Calculated properties

## Na3NpF8 in I4/mmm
r2SCAN+U results
mean Na Bader volume: 8.0 Å^3
mean Np Bader volume: 14.1 Å^3
mean F Bader volume: 14.6 Å^3

## AuIn$_5$Te$_8$ in #111
r2SCAN+rVV10 shifted to the HSE06 gap results
refractive index perpendicular to the c axis at 589 nm: 3.41
n$_c$(589 nm): 3.98

## Ba$_2$Ir$_2$In in #15
r²SCAN results
elastic constant C$_{46}$: 0.7 GPa

## InGa$_7$Te$_3$Se$_5$ in #156, +3% (0001) biaxial strain
GW (G0W0 from r2SCAN) results
computed band gap: 0.78 eV

## MgCo$_2$ in #227
r²SCAN results
computed band gap: 0.00 eV

## CaMg$_9$Zn$_3$ in #12
r²SCAN results
volume-specific absorption cross-section σ$_{abs}$/V of a small sphere in H₂O (400–700 nm): 9.0 μm²/μm³
volume-specific absorption cross-section σ$_{abs}$/V of a small sphere in H₂O (700–1350 nm): 2.2 μm²/μm³

## SnSi4C3Ge2 in P3m1
r²SCAN results
density of states within about 0.4 eV of the Fermi energy: 0.137 states/eV per atom

## BiSbTe$_2$S in #160, conduction electrons
HSE06 with spin–orbit coupling results
peak thermoelectric power factor per relaxation time at 600 K for a thermopower magnitude of 100 μV/K or more: 6.3 ×10¹⁰ W/(m K² s)
peak thermoelectric power factor per relaxation time at 900 K for a thermopower magnitude of 100 μV/K or more: 14 ×10¹⁰ W/(m K² s)

## LaIrPtIn$_5$ in #44
r²SCAN results
elastic constant C$_{11}$: 131 GPa
elastic constant C$_{12}$: 73.2 GPa
elastic constant C$_{13}$: 52.0 GPa
elastic constant C$_{22}$: 149 GPa
elastic constant C$_{23}$: 81.7 GPa
elastic constant C$_{33}$: 133 GPa

## Na4CoCr3O8 in C2/m
r2SCAN+U results
Co local moment: 0.04 Bohr magnetons

## RhSn2 in I4/mcm, at 600 K
r²SCAN results
remark: metallic, and in good metals electrons carry most of the heat; by r2SCAN, their part is 39 W/(m K) at 300 K; the lattice part leaves out scattering by electrons, so may be too high
lattice thermal conductivity along the a axis: 1.1 W/m-K
b-direction phonon thermal conductivity k$_{ph}$: 1.1 W/m-K
κ$_{ph}$ ∥ c: 1.4 W/m-K

## BVO$_4$ in #141, in the BTaO$_4$ lattice
mBJ results
computed direct gap E$_g$,dir: 1.511 eV

## SrBi$_2$Ta$_2$O$_9$ in #36
HSE results
computed min. direct gap: 3.63 eV
computed fundamental gap including spin–orbit effects: 3.30 eV
computed min. direct gap (incl. SOC): 3.34 eV
measured: band gap 3.94 eV (photoconductivity)

## CrTa2O6 in P42/mnm
r2SCAN+U results
mean atomic volume: 11.3 Å³/atom
measured: volume 11.64 Å³/atom (diffraction)

## In3Te in P63/mmc
r2SCAN+rVV10 results
In-site V$_{zz}$: -3.96 ×10²¹ V/m²
electric field gradient asymmetry η at the indium nucleus: 0.17
absolute value of the nuclear quadrupole coupling constant of indium: 73.9 MHz
highest-frequency In NQR line: 12.3 MHz
Te-site V$_{zz}$: -4.96 ×10²¹ V/m²
electric field gradient asymmetry η at the tellurium nucleus: 0.00

## LaSc4Ga5 in P4/mmm
r²SCAN results
interband ε$_2$ at 0.5 eV: 40
interband ε$_2$ at 0.75 eV: 50
interband ε$_2$ at 1 eV: 40
interband ε$_2$ at 1.25 eV: 38
interband ε$_2$ at 1.5 eV: 33
interband ε$_2$ at 2 eV: 24